{"compound": "D022 NbAl3", "space_group": "I4/mmm", "system": "-1.5% uniaxial strain along [100], other dimensions held", "method": "PBEsol", "remark": "without LO-TO splitting", "ω_max(Γ) [1/cm]": 371}
{"compound": "Sr2SiPtO6", "space_group": "I4/m, no. 87", "method": "PBEsol", "remark": "without LO-TO splitting", "ω_max(Γ) [1/cm]": 770}
{"compound": "Ba2HfS4", "space_group": "I4/mmm, no. 139", "method": "r2SCAN+rVV10", "remark": "without LO-TO splitting", "ω_max(Γ) [1/cm]": 370}
{"compound": "Ca9Sn3N2", "space_group": "P-3m1, no. 164", "method": "r²SCAN", "remark": "without LO-TO splitting", "ω_max(Γ) [1/cm]": 429}
{"compound": "TaNi", "space_group": "Pnma", "method": "PET-OMat-S (machine-learned potential)", "remark": "without LO-TO splitting", "ω_max(Γ) [1/cm]": 267}
{"compound": "Ge3Te4", "space_group": "R-3m", "method": "rVV10", "remark": "without LO-TO splitting", "ω_max(Γ) [1/cm]": 180}
{"compound": "Sr2InF7", "space_group": "P21/c, no. 14", "method": "r²SCAN", "remark": "without LO-TO splitting", "ω_max(Γ) [1/cm]": 473}
{"compound": "SrYbSi4N7", "space_group": "P63mc, no. 186", "method": "r²SCAN", "remark": "without LO-TO splitting", "ω_max(Γ) [1/cm]": 1058}
{"compound": "half-Heusler TiCoAs", "method": "r²SCAN", "remark": "without LO-TO splitting", "ω_max(Γ) [1/cm]": 289}
{"compound": "Te2SbAsCl2", "space_group": "Cm", "method": "PET-MAD-S 1.6+D3(BJ) (machine-learned potential)", "remark": "without LO-TO splitting", "ω_max(Γ) [1/cm]": 247}
{"compound": "Fr3CsPt2H4", "space_group": "Amm2, no. 38", "system": "(100) in-plane biaxial strain of +3%, no out-of-plane cell relaxation", "method": "HSE06", "remark": "without LO-TO splitting", "ω_max(Γ) [1/cm]": 1928}
{"compound": "Ge5Si2C", "space_group": "P3m1", "system": "+1.5% uniaxial strain along [11-20], other dimensions held", "method": "SevenNet-0 (machine-learned potential)", "remark": "without LO-TO splitting", "ω_max(Γ) [1/cm]": 669}
{"compound": "CaCuIn2", "space_group": "Cmcm", "system": "at 1 GPa", "method": "PET-OMat-S (machine-learned potential)", "remark": "without LO-TO splitting", "ω_max(Γ) [1/cm]": 179}
{"compound": "TiPd2", "space_group": "I4/mmm, no. 139", "system": "+2% uniaxial strain parallel to [100]", "method": "LDA", "remark": "without LO-TO splitting", "ω_max(Γ) [1/cm]": 220}
{"compound": "Ba5Bi2OSe", "space_group": "P4/mmm, no. 123", "system": "in the unit cell of Ba5Bi2OTe", "method": "r²SCAN", "remark": "without LO-TO splitting", "ω_max(Γ) [1/cm]": 196}
{"compound": "Hf3TiIr4", "space_group": "Imm2", "system": "-1.5% biaxial strain in the (100) plane", "method": "MACE-MPA-0 (machine-learned potential)", "remark": "without LO-TO splitting", "ω_max(Γ) [1/cm]": 219}
{"compound": "TaF5", "space_group": "C2/m", "method": "r2SCAN+rVV10", "remark": "without LO-TO splitting", "ω_max(Γ) [1/cm]": 751}
{"compound": "Pd5Tl", "space_group": "Cmmm, no. 65", "method": "r²SCAN", "remark": "without LO-TO splitting", "ω_max(Γ) [1/cm]": 191}
{"compound": "Ag4Zn2InGa", "space_group": "Cmmm, no. 65", "system": "+0.75% uniaxial strain parallel to [001]", "method": "r²SCAN", "remark": "without LO-TO splitting", "ω_max(Γ) [1/cm]": 170}
{"compound": "Mg2Ga2(CN2)5", "space_group": "C2/m, no. 12", "method": "r2SCANh", "remark": "without LO-TO splitting", "ω_max(Γ) [1/cm]": 2155}
{"compound": "delafossite copper indium oxide", "space_group": "R-3m, no. 166", "system": "+1.5% strain along the [11-20] axis, no transverse cell relaxation", "method": "HSE06", "remark": "without LO-TO splitting", "ω_max(Γ) [1/cm]": 665, "expt.": "unstrained CuInO2 (3-layer polytype, R-3m): highest zone-centre phonon = 678 cm⁻¹ (powder, Raman)"}
{"compound": "CdSiF6", "space_group": "R-3, no. 148", "method": "r²SCAN", "remark": "without LO-TO splitting", "ω_max(Γ) [1/cm]": 710}
{"compound": "Be2Si2Bi3Sb", "space_group": "C2, no. 5", "method": "PBEsol", "remark": "without LO-TO splitting", "ω_max(Γ) [1/cm]": 490}
{"compound": "Y2Co2CSn2", "space_group": "C2/m, no. 12", "method": "PET-OMat-S (machine-learned potential)", "remark": "without LO-TO splitting", "ω_max(Γ) [1/cm]": 927}